PBEsol predicts that SrAu2CuGe (Imm2) has a V/N of 20 Å³/atom. r2SCAN+rVV10 gives monoclinic C14H12CoN4 (#15) a C11 of 171 GPa, a C12 of 11.3 GPa, a C13 of 11.5 GPa, a C22 of 6.1 GPa, a C23 of 5.8 GPa and a C33 of 26.7 GPa. r2SCAN predicts that orthorhombic CaMnPa2O8 (#65) has a distance to the convex hull of 185 meV atom⁻¹, a cohesive energy of 6.63 eV/atom, a crystal density of 7.02 g/cc and a spin-orbit-corrected formation energy per atom of -3.248 eV/atom. r2SCAN+U predicts that ZnMnIn2F6 (Fm-3m) has a critical temperature for antiferromagnetic order of 2.2 K, a mean-field estimate of the ordering temperature of 5.5 K, a T_CW of -15 K, a magnon band width of 1.1 meV, a spin-wave velocity along the fastest direction of 0.70 km/s and a minimum spin-wave velocity of 0.14 km/s. r2SCAN+rVV10 gives the (001) chalcopyrite In0.5Ga0.5Sb surface (terminated by half a plane of Sb, with InGa beneath, from the bulk band edges) a surface EA of 4.4 eV. PBEsol predicts that the (010) monoclinic Sr2UCu2S5 surface (#12) (3.9 Å thick) has a nearest-neighbor distance averaged over all atoms of 2.357 Å, a height difference between the highest and lowest nuclei in the film of 4.521 Å and a min. internuclear distance of 2.180 Å. r2SCAN gives tetragonal LaMgIn5 (#123) a magnetic moment of 0.0 μB/atom. r2SCAN+rVV10 gives monoclinic CuTaWO7 (#12) (remark: the magnetic order is undecided) a maximum on-site magnetic moment of 0.99 Bohr magnetons, a μ_0M_s of 0.16 T and a Fermi-level spin polarization magnitude of 27 %. r2SCAN+U predicts that monoclinic Mg3WO6 (#7) has a V/N of 10 Å³/atom. r2SCAN with HSE06 band edges predicts that a gallium antisite on the sulfur site (Ga_{S}) in monoclinic AuGaS2 (#9) (site at 0.17 0.38 0.18, multiplicity 4, Wyckoff letter a) (remark: further charges may be stable) has a number of singly occupied orbitals in the +1 charge state of 0.00, a number of singly occupied orbitals in the 0 charge state of 1, a number of singly occupied orbitals in the -1 charge state of 0.00, a number of singly occupied orbitals in the -2 charge state of 1 and a number of singly occupied orbitals in the -3 charge state of 0.00. r2SCAN gives rhombohedral CoPtNiSi3 (#160) a V/N of 13 Å³/atom. r2SCAN gives monoclinic LaY2Ni4Al2 (#12) an electrical resistivity at 300 K of 48 μΩ cm. PBEsol gives WC-type NbN (2.5 GPa) a bulk modulus B of 349 GPa. In experiments on NbN (hexagonal epsilon, P63/mmc) at ambient pressure, the bulk modulus is 373 GPa (ceramic, 300 K, ultrasonic measurements). r2SCAN gives Ag2AuZnGa (P21/m) a principal EFG component V_zz at the Zn site of 1.63 ×10²¹ V/m², an EFG asymmetry parameter η at the Zn site of 0.79, a size of the Zn NMR quadrupolar coupling C_Q of 4.80 MHz, a highest nuclear quadrupole resonance frequency of zinc of 1.31 MHz, a principal EFG component V_zz at the Ga site of 1.37 ×10²¹ V/m² and an EFG asymmetry parameter η at the Ga site of 0.52. r2SCAN gives orthorhombic V3W2Mo3 (#71) a plasma frequency of 6.76 eV, a v_F,rms of 7.05 ×10⁵ m/s, a product of electrical resistivity ρ and carrier mean free path λ of 8.06 ×10⁻¹⁶ Ω m², a plasma frequency along the direction where it is lowest of 5.87 eV, a highest plasma frequency ω_p in any direction of 7.21 eV and a product of bulk resistivity and mean free path (ρ_0λ) along the optimal axis of 7.12 ×10⁻¹⁶ Ω m². r2SCAN predicts that monoclinic BaBiZnF7 (#14) has a V/N of 15 Å³/atom. r2SCAN gives tetragonal Zr5Ni4Al (#83) an a-axis resistivity at 300 K of 110 μΩ cm and a resistivity ρ_c at T = 300 K of 50 μΩ cm. r2SCAN shifted to the HSE06 gap + SOC gives monoclinic Bi14O20(SO4) (#8) a n_∞ of 2.28, an optical permittivity ε_opt of 5.22, a n(589 nm) of 2.39, a double refraction at long wavelengths of 0.022, a birefringence at 589 nm of 0.025 and a reciprocal dispersive power of 16. HSE06 gives rhombohedral Rb3Tl3CdBr8 (#166) a calculated smallest valence-to-conduction band separation at the same k-point of 4.27 eV, a calculated band gap in the presence of spin-orbit coupling of 4.04 eV and a calculated SOC-corrected minimum direct gap of 4.04 eV. r2SCAN + SOC gives GeN4H10F6 (P21/c) a spin splitting of the valence band of 0.00 meV, a valence-band spin-splitting constant of 0.00 eV Å, a CB spin splitting of 0.00 meV and a conduction-band spin-splitting coefficient α of 0.00 eV Å. r2SCAN+rVV10 gives triclinic C12H14N2O2S2 (#2) an effective electron mass at 6° to the [111] direction of 5.4 m_e and an effective electron mass at 5° to the [1−10] direction of 37 m_e. r2SCAN+rVV10 gives a film of TaMoN(001) on tetragonal ZrO2(100), fit 2 (remark: this method failed a lab check: work of separation) a W_sep of 1.52 J/m2. r2SCAN+rVV10 with HSE06 band edges predicts that BaZrO3(100)/Sr3As4(110) has a hole barrier from BaZrO3 into Sr3As4 of -3.00 eV and an electron barrier from Sr3As4 into BaZrO3 of 0.549 eV. r2SCAN predicts that the Bi/AlSb(110) metal-semiconductor junction has an interfacial energy of 0.632 J/m2.